We ran r²SCAN on Co5Zn4 in I4/mmm, #139 and found that its maximum atomic magnetic moment μ_max is 1.75 Bohr magnetons, its saturation magnetization is 0.88 T, its Fermi-level spin polarization magnitude is 30 % and its E(lowest non-FM order) − E(FM) is 47.5 meV per magnetic atom.
When Ba2CaCoCr2F14 in C2/c, #15 is calculated with r2SCAN+U (remark: the magnetic order is undecided), the maximum atomic magnetic moment μ_max is 2.62 Bohr magnetons, the saturation magnetization is 0.13 T and the E(lowest non-FM order) − E(FM) is -4 meV per magnetic atom.
We ran r2SCAN+U on Ba3AgCr4(PO4)8 in P1 and found that its maximum atomic magnetic moment μ_max is 1.81 Bohr magnetons, its saturation magnetization is 0.13 T, its Fermi-level spin polarization magnitude is 100 % and its E(lowest non-FM order) − E(FM) is 7 meV per magnetic atom.
We ran r²SCAN on Fe6CoPd in P4/mmm, #123 (remark: the magnetic order is undecided) and found that its maximum atomic magnetic moment μ_max is 3.12 Bohr magnetons, its saturation magnetization is 2.28 T, its Fermi-level spin polarization magnitude is 63 % and its E(lowest non-FM order) − E(FM) is 1 meV per magnetic atom.
When Co10RuB3 in Fm-3m is calculated with r²SCAN, the maximum atomic magnetic moment μ_max is 1.66 Bohr magnetons, the saturation magnetization is 1.19 T, the Fermi-level spin polarization magnitude is 27 % and the E(lowest non-FM order) − E(FM) is 89.1 meV per magnetic atom.
We ran r2SCAN+U on TlV15F48 in P-1 (remark: the magnetic order is undecided) and found that its maximum atomic magnetic moment μ_max is 1.56 Bohr magnetons, its saturation magnetization is 0.43 T and its E(lowest non-FM order) − E(FM) is 1 meV per magnetic atom.
We ran r2SCAN+U on Sr16FeSc7W8O48 in P-1 (remark: the magnetic order is undecided) and found that its maximum atomic magnetic moment μ_max is 3.42 Bohr magnetons, its saturation magnetization is 0.01 T, its Fermi-level spin polarization magnitude is 100 % and its E(lowest non-FM order) − E(FM) is -3 meV per magnetic atom.
We ran r²SCAN on CmFe2 in Fd-3m and found that its maximum atomic magnetic moment μ_max is 7.26 Bohr magnetons, its saturation magnetization is 0.72 T, its Fermi-level spin polarization magnitude is 71 % and its E(lowest non-FM order) − E(FM) is -155 meV per magnetic atom.
We ran r²SCAN on Sr3Ce4O9 in C2/m, #12 (remark: the magnetic order is undecided) and found that its maximum atomic magnetic moment μ_max is 0.92 Bohr magnetons and its saturation magnetization is 0.09 T.
When Gd3TiO6 in R3, #146 is calculated with r2SCAN+U, the maximum atomic magnetic moment μ_max is 6.85 Bohr magnetons, the saturation magnetization is 0.00 T and the E(lowest non-FM order) − E(FM) is -11 meV per magnetic atom.
When cesium ruthenate (Cs2RuO4) in Pnma, #62 is calculated with r²SCAN, the maximum atomic magnetic moment μ_max is 0.79 Bohr magnetons, the saturation magnetization is 0.00 T and the E(lowest non-FM order) − E(FM) is -3 meV per magnetic atom.
When 1T-VSe2 in P-3m1 is calculated with r2SCAN+rVV10 (remark: the magnetic order is undecided), the maximum atomic magnetic moment μ_max is 1.23 Bohr magnetons, the saturation magnetization is 0.20 T, the Fermi-level spin polarization magnitude is 83 % and the E(lowest non-FM order) − E(FM) is 3 meV per magnetic atom.
We ran r²SCAN on Hf2TaMn3 in P63/mmc, #194 and found that its maximum atomic magnetic moment μ_max is 2.87 Bohr magnetons, its saturation magnetization is 0.00 T, its Fermi-level spin polarization magnitude is 0.00 % and its E(lowest non-FM order) − E(FM) is -45 meV per magnetic atom.
We ran r²SCAN on Mn2CoSn3 in Cmmm and found that its maximum atomic magnetic moment μ_max is 3.46 Bohr magnetons, its saturation magnetization is 0.81 T, its Fermi-level spin polarization magnitude is 11 % and its E(lowest non-FM order) − E(FM) is 12 meV per magnetic atom.
When AlMo5O9 in P-3 is calculated with r2SCAN+U, the maximum atomic magnetic moment μ_max is 1.75 Bohr magnetons, the saturation magnetization is 0.00 T and the E(lowest non-FM order) − E(FM) is -276 meV per magnetic atom.
When BiIr2O7 in Imm2, #44 is calculated with r2SCAN+rVV10 (remark: the magnetic order is undecided), the maximum atomic magnetic moment μ_max is 0.14 Bohr magnetons, the saturation magnetization is 0.05 T, the Fermi-level spin polarization magnitude is 36 % and the E(lowest non-FM order) − E(FM) is 1 meV per magnetic atom.
We ran r2SCANh on MgV2O5 in Cmcm, #63 and found that its maximum atomic magnetic moment μ_max is 0.70 Bohr magnetons, its saturation magnetization is 0.00 T and its E(lowest non-FM order) − E(FM) is -5 meV per magnetic atom.
We ran r2SCAN+U on Sc3MoO6 in Ia-3, #206 and found that its maximum atomic magnetic moment μ_max is 1.77 Bohr magnetons, its saturation magnetization is 0.00 T and its E(lowest non-FM order) − E(FM) is -6 meV per magnetic atom.
When Hf6Zn7 in R-3m, #166 is calculated with r²SCAN, the maximum atomic magnetic moment μ_max is 0.63 Bohr magnetons, the saturation magnetization is 0.00 T, the Fermi-level spin polarization magnitude is 0.00 % and the E(lowest non-FM order) − E(FM) is -17 meV per magnetic atom.
When La3Co2NbO9 in P21/c, #14 is calculated with r2SCAN+U, the maximum atomic magnetic moment μ_max is 2.57 Bohr magnetons, the saturation magnetization is 0.00 T and the E(lowest non-FM order) − E(FM) is -44 meV per magnetic atom.
When FeTa2Te6 in P4/mmm, #123 is calculated with r2SCAN+rVV10 (remark: the magnetic order is undecided), the maximum atomic magnetic moment μ_max is 2.96 Bohr magnetons, the saturation magnetization is 0.16 T, the Fermi-level spin polarization magnitude is 11 % and the E(lowest non-FM order) − E(FM) is 0.0 meV per magnetic atom.
We ran r²SCAN on ScTiN2 in P63/mmc, #194 and found that its maximum atomic magnetic moment μ_max is 0.32 Bohr magnetons, its saturation magnetization is 0.00 T, its Fermi-level spin polarization magnitude is 0.00 % and its E(lowest non-FM order) − E(FM) is -5 meV per magnetic atom.
We ran r2SCAN+rVV10 on V3Se5 in P-1, #2 and found that its maximum atomic magnetic moment μ_max is 1.86 Bohr magnetons and its E(lowest non-FM order) − E(FM) is 17 meV per magnetic atom.
We ran r2SCAN+rVV10 on Ti2MnNiGe2 in P21/m and found that its maximum atomic magnetic moment μ_max is 3.10 Bohr magnetons, its saturation magnetization is 0.00 T, its Fermi-level spin polarization magnitude is 0.00 % and its E(lowest non-FM order) − E(FM) is -33 meV per magnetic atom.
When Ni2ZrO5 in R-3m is calculated with r2SCAN+U, the maximum atomic magnetic moment μ_max is 1.77 Bohr magnetons, the saturation magnetization is 0.00 T and the E(lowest non-FM order) − E(FM) is -77 meV per magnetic atom.
We ran r²SCAN on RbNi2F6 in Fd-3m, #227 and found that its maximum atomic magnetic moment μ_max is 1.35 Bohr magnetons, its saturation magnetization is 0.28 T, its Fermi-level spin polarization magnitude is 100 % and its E(lowest non-FM order) − E(FM) is 39 meV per magnetic atom.
We ran HSE06+D3 on BiCuF8 in P-1, #2 and found that its maximum atomic magnetic moment μ_max is 1.29 Bohr magnetons, its saturation magnetization is 0.00 T and its E(lowest non-FM order) − E(FM) is -106 meV per magnetic atom.
When manganese thiochromite (MnCr2S4) in C2/m, #12 is calculated with r²SCAN, the maximum atomic magnetic moment μ_max is 4.23 Bohr magnetons, the saturation magnetization is 0.00 T and the E(lowest non-FM order) − E(FM) is -52 meV per magnetic atom. When MnCr2S4 (Fd-3m) is measured, the ordered moment is 4.7 μB (powder, for Mn, 4.2 K, neutron diffraction). When MnCr2S4 (spinel, Fd-3m) is measured, the saturation moment per atom is 0.171 μB (canted Yafet-Kittel spin structure).
We ran r²SCAN on Eu2SiO4 in P21/c and found that its maximum atomic magnetic moment μ_max is 6.73 Bohr magnetons and its E(lowest non-FM order) − E(FM) is 7 meV per magnetic atom. Measurements on it find an ordered moment of 6.45 μB (for Eu, saturation magnetization per Eu ion).
When ZrW2O7 in C2/c, #15 is calculated with r2SCAN+rVV10 (remark: the magnetic order is undecided), the maximum atomic magnetic moment μ_max is 0.16 Bohr magnetons, the saturation magnetization is 0.07 T, the Fermi-level spin polarization magnitude is 34 % and the E(lowest non-FM order) − E(FM) is 0.0 meV per magnetic atom.
When V2RuGe in Ama2, #40 is calculated with r²SCAN, the maximum atomic magnetic moment μ_max is 0.47 Bohr magnetons, the saturation magnetization is 0.00 T, the Fermi-level spin polarization magnitude is 0.00 % and the E(lowest non-FM order) − E(FM) is -5 meV per magnetic atom.
We ran r²SCAN on LaYIrO5 in P2/m, #10 and found that its maximum atomic magnetic moment μ_max is 0.78 Bohr magnetons, its saturation magnetization is 0.00 T, its Fermi-level spin polarization magnitude is 0.00 % and its E(lowest non-FM order) − E(FM) is -24 meV per magnetic atom.